Computed values

| Compound | Space group | Case | Theory | Remark | Result | measured |
|---|---|---|---|---|---|---|
| cubic Ir$_7$Hg | Fm$\bar{3}$m, cubic | (111) in-plane biaxial strain of -1% | DFT (PBEsol) | - | density of states within about 0.2 eV of the Fermi level 1.024 states/eV per atom; energy relative to the unstrained cell 6.399 meV/atom; mean in-plane stress, positive in tension -7.123 GPa | - |
| triclinic C$_{18}$H$_{14}$BrNO$_2$S | P$\bar{1}$, triclinic | - | r2SCAN+rVV10 | - | energy above hull 239 meV/atom; cohesive energy 5.12 eV/atom; density 1.69 g/cm³ | - |
| orthorhombic Ca$_3$Ni$_3$Al | Cmcm, orthorhombic | - | r2SCAN meta-GGA | - | density 3.83 g/cm³; energy above competing phases 40 meV/atom; cohesive energy 3.62 eV/atom; states at Fermi level 0.51 per eV per atom | - |
| tetragonal Y$_4$UAs$_5$ | I4/m, tetragonal | - | r2SCAN meta-GGA | - | volume 24.9 Å³/atom | - |
| tetragonal La$_2$Pd$_3$InGa$_4$ | P$\bar{4}$m2, tetragonal | - | r2SCAN meta-GGA | - | plasma frequency 4.13 eV; rms Fermi velocity 5.18 ×10⁵ m/s; resistivity times mean free path 15.7 ×10⁻¹⁶ Ω m²; lowest plasma frequency 2.67 eV; highest plasma frequency 4.69 eV; resistivity times mean free path along best axis 12.1 ×10⁻¹⁶ Ω m² | - |
| cubic ordered W$_{0.5}$Mo$_{0.5}$Mn$_2$ | F$\bar{4}$3m, cubic | - | r2SCAN meta-GGA | - | permittivity at 633 nm (ε1) 5.0; permittivity at 633 nm (ε2) 32 | - |
| MgAgAs-type HfNiSn | - | - | PBE0 | - | calculated band gap 1.08 eV | band gap = 0.49 eV (roughly, above 200 K, from the activation of conduction, on a single crystal) |
| AgCdInS3 | Cm | In on Cd's site, in the growth that favours it most | r2SCAN+rVV10 with HSE06 band edges | - | formation energy with Fermi level at valence band top (charge +1) -0.40 eV; formation energy with Fermi level at valence band top (charge 0) 0.83 eV | - |
| monoclinic CrSbTe$_4$ | C2/m, monoclinic | - | r2SCAN+rVV10 | - | field gradient Vzz (Cr) 1.57 ×10²¹ V/m²; field gradient's asymmetry (Cr) 0.08; quadrupole coupling size (Cr) 5.70 MHz; highest NQR line (Cr) 2.85 MHz; field gradient Vzz (Sb) 4.52 ×10²¹ V/m²; field gradient's asymmetry (Sb) 0.03 | - |
| Y2Ag3ScTe6 | C2/m | - | r2SCAN+rVV10 | - | hole mass (along b) 0.18 m_e; hole mass (at 20° from the normal to the ab plane) 0.29 m_e; hole mass (at 2° from [10−1]) 1.1 m_e | - |
| rhombohedral RaPb$_2$P$_2$ | R$\bar{3}$m, rhombohedral | - | HSE06 hybrid DFT | - | calculated layer band gap 1.36 eV | - |
| monoclinic HfSe$_3$ | P2$_1$/m, monoclinic | +1.5% [010] uniaxial strain, lateral dimensions fixed | HSE06+D3(BJ) | - | calculated smallest direct gap 1.186 eV; energy relative to the unstrained cell 2.188 meV/atom; uniaxial stress, positive in tension 2.100 GPa | - |
| Ba3P3N7 | P2/c | (001) surface, ending in Ba over PN, from the bulk band edges | r2SCAN meta-GGA | - | surface ionization energy 3.40 eV | - |
| AlBr3 | P21/c | - | RPBE | it relaxed far from the starting structure | formation energy -1.17 eV/atom | formation enthalpy = -511 kJ/mol (298 K) |
| NiFe2V3(PO4)6 | P1 | - | r2SCAN+U shifted to the HSE06 gap | - | refractive index at 589 nm (at 43° from b) 2.08; refractive index at 589 nm (at 24° from c) 2.12; refractive index at 589 nm (at 14° from a) 2.14 | - |
| tetragonal ordered In$_{0.75}$Al$_{0.25}$Sb | I$\bar{4}$2m, tetragonal | negative charge carriers (e⁻) | r2SCAN + SOC | The undoped crystal's own electrons and holes change the coefficient by 10 μV/K or more up to 10¹⁸ per cm³ at 900 K, and the second set's often at heavier doping and lower temperature too. Those values hang on the gap, and on giving electrons and holes the same relaxation time. r2SCAN usually makes a gap too narrow. HSE06 gives these bands a gap of 0.64 eV | Seebeck coefficient at 300 K (doping 1e+18 per cm³) -107 μV/K; Seebeck coefficient at 300 K (doping 1e+19 per cm³) -56 μV/K; Seebeck coefficient at 300 K (doping 1e+20 per cm³) -68 μV/K | - |
| monoclinic LuWO$_4$ | P2/c, monoclinic | $\mathrm{Re_{W}}$, 1-in-4 replacement | DFT (PBEsol) | - | density of states within about 0.4 eV of the Fermi level 0.323 states/eV per atom; spin polarisation near the Fermi level -20.19 %; net spin moment of the cell 1 μB | - |
| Bi2Zr6O15 | P-1 | - | r2SCAN meta-GGA | - | density 6.67 g/cm³; energy above competing phases 23 meV/atom; cohesive energy 6.72 eV/atom | - |
| tetragonal Al$_{31}$S | P4mm, tetragonal | treated as non-magnetic | r2SCAN meta-GGA | - | formation energy 0.02 eV/atom | - |
| rhombohedral La$_2$PtAl(11$\bar{2}$0) surface | R3m, rhombohedral | thickness t = 9.1 Å | r2SCAN+rVV10 | - | density of states within about 0.2 eV of the Fermi level 0.888 states/eV per atom | - |
| tetragonal Th$_2$Tl$_3$(121) surface | P4/m, tetragonal | - | r2SCAN meta-GGA | - | work function 3.60 eV | - |
| triclinic Mg$_3$Fe$_3$(PO$_4$)$_4$ | P1, triclinic | - | r2SCAN+U | - | elastic constant (C45) -2.1 GPa; elastic constant (C46) -1.8 GPa; elastic constant (C56) -0.8 GPa | - |
| hexagonal Au$_9$Ga$_2$Bi | P6/mmm, hexagonal | - | r2SCAN meta-GGA | - | field gradient Vzz (Ga) 9.26 ×10²¹ V/m²; field gradient's asymmetry (Ga) 0.00; quadrupole coupling size (Ga) 38.3 MHz; highest NQR line (Ga) 19.1 MHz; field gradient Vzz (Bi) -3.93 ×10²¹ V/m²; field gradient's asymmetry (Bi) 0.00 | - |
| trigonal SrCd$_2$Sb$_2$(10$\bar{1}$1) surface | P$\bar{3}$m1, trigonal | Cd termination above Sb, from the bulk band edges | HSE06 hybrid DFT | - | surface ionization energy 3.93 eV | - |